Simulation summary

Nb2Se3S [P-6m2] by r²SCAN+rVV10 -> energy above the hull (EAH) 14 meV per atom, cohesive energy 5.17 eV/atom, total density of states (TDOS) at E_F 0.33 per eV per atom, unrenormalised electronic heat capacity coefficient 4.74 mJ/(mol K²), theoretical density 5.75 g/cm³
Al4PdRh5 [P4/mmm] by DFT (r2SCAN) -> energy above the hull (EAH) 33 meV per atom, cohesive energy 5.48 eV/atom, total density of states (TDOS) at E_F 0.48 per eV per atom, unrenormalised electronic heat capacity coefficient 11.3 mJ/(mol K²), theoretical density 8.96 g/cm³
ordered Hf0.25Ti0.75 [Pmmn] by DFT (r2SCAN) -> energy above the hull (EAH) 44 meV per atom, cohesive energy 5.07 eV/atom, total density of states (TDOS) at E_F 0.84 per eV per atom, unrenormalised electronic heat capacity coefficient 1.99 mJ/(mol K²), theoretical density 7.20 g/cm³, formation energy with SOC 0.027 eV/atom
TaNi5Zn2 [I4/mmm] by DFT (r2SCAN) -> energy above the hull (EAH) 0.0 meV per atom, cohesive energy 4.57 eV/atom, total density of states (TDOS) at E_F 0.32 per eV per atom, unrenormalised electronic heat capacity coefficient 5.92 mJ/(mol K²), theoretical density 10.65 g/cm³, formation energy with SOC -0.307 eV/atom
GaWFe2 [Fm-3m] by DFT (r2SCAN) -> energy above the hull (EAH) 121 meV per atom, cohesive energy 5.01 eV/atom, total density of states (TDOS) at E_F 0.40 per eV per atom, unrenormalised electronic heat capacity coefficient 3.76 mJ/(mol K²), theoretical density 11.79 g/cm³, formation energy with SOC 0.038 eV/atom
ordered Hf1.5Zr1.5Pt2 [Pm] by DFT (r2SCAN) -> energy above the hull (EAH) 101 meV per atom, cohesive energy 6.78 eV/atom, total density of states (TDOS) at E_F 0.93 per eV per atom, unrenormalised electronic heat capacity coefficient 10.95 mJ/(mol K²), theoretical density 13.21 g/cm³, formation energy with SOC -0.894 eV/atom
BaNi2Bi2 [C2/m] by DFT (r2SCAN) -> energy above the hull (EAH) 104 meV per atom, cohesive energy 3.56 eV/atom, total density of states (TDOS) at E_F 0.73 per eV per atom, unrenormalised electronic heat capacity coefficient 8.60 mJ/(mol K²), theoretical density 9.05 g/cm³, formation energy with SOC -0.344 eV/atom
GaNbHf [P4/nmm] by DFT (r2SCAN) -> energy above the hull (EAH) 32 meV per atom, cohesive energy 5.66 eV/atom, total density of states (TDOS) at E_F 0.73 per eV per atom, unrenormalised electronic heat capacity coefficient 5.16 mJ/(mol K²), theoretical density 10.22 g/cm³, formation energy with SOC -0.445 eV/atom
Mn2Cs3Br8 [R-3m] by r²SCAN+U+rVV10 -> energy above the hull (EAH) 81 meV per atom, total density of states (TDOS) at E_F 0.60 per eV per atom, unrenormalised electronic heat capacity coefficient 18.5 mJ/(mol K²), theoretical density 3.95 g/cm³
vanadium disilicide (VSi2) [Fddd] by DFT (r2SCAN) -> energy above the hull (EAH) 25 meV per atom, cohesive energy 5.11 eV/atom, total density of states (TDOS) at E_F 0.43 per eV per atom, unrenormalised electronic heat capacity coefficient 3.00 mJ/(mol K²), theoretical density 4.74 g/cm³ [expt.: VSi2 (CrSi2 type, P6222): density = 4.71 g/cm³ (X-ray); VSi2 (P6222): Sommerfeld coefficient = 6.06 mJ/(mol K²) (low-temperature specific heat)]
AgLaSb2 [P4/nmm] by r²SCAN+rVV10 -> energy above the hull (EAH) 0.0 meV per atom, cohesive energy 4.11 eV/atom, total density of states (TDOS) at E_F 0.17 per eV per atom, unrenormalised electronic heat capacity coefficient 1.56 mJ/(mol K²), theoretical density 7.70 g/cm³, formation energy with SOC -0.863 eV/atom [expt.: Sommerfeld coefficient = 1.948 mJ/(mol K²) (within the charge-density-wave state, above 1 K, by relaxation calorimetry, on a single crystal)]
Sn2V3Ti3 [Pmm2] by DFT (r2SCAN) -> energy above the hull (EAH) 91 meV per atom, cohesive energy 4.56 eV/atom, total density of states (TDOS) at E_F 0.84 per eV per atom, unrenormalised electronic heat capacity coefficient 15.92 mJ/(mol K²), theoretical density 6.54 g/cm³, formation energy with SOC -0.235 eV/atom
BiCaSr2O6 [C2/m] by DFT (r2SCAN) -> energy above the hull (EAH) 93 meV per atom, cohesive energy 4.72 eV/atom, total density of states (TDOS) at E_F 0.56 per eV per atom, unrenormalised electronic heat capacity coefficient 13.3 mJ/(mol K²), theoretical density 5.65 g/cm³, formation energy with SOC -2.176 eV/atom
IrRhSr6 [Amm2] by r²SCAN+rVV10 -> energy above the hull (EAH) 31 meV per atom, cohesive energy 3.28 eV/atom, total density of states (TDOS) at E_F 0.61 per eV per atom, unrenormalised electronic heat capacity coefficient 11.44 mJ/(mol K²), theoretical density 4.71 g/cm³, formation energy with SOC -0.130 eV/atom
Cu3Pd2Ti2 [C2/m] by DFT (r2SCAN) -> energy above the hull (EAH) 60 meV per atom, cohesive energy 4.51 eV/atom, total density of states (TDOS) at E_F 0.52 per eV per atom, unrenormalised electronic heat capacity coefficient 8.61 mJ/(mol K²), theoretical density 8.60 g/cm³
CrTa2O6 [P42/mnm] by r²SCAN+U -> energy above the hull (EAH) 27 meV per atom, total density of states (TDOS) at E_F 0.21 per eV per atom, unrenormalised electronic heat capacity coefficient 4.50 mJ/(mol K²), theoretical density 8.30 g/cm³, formation energy with SOC -2.905 eV/atom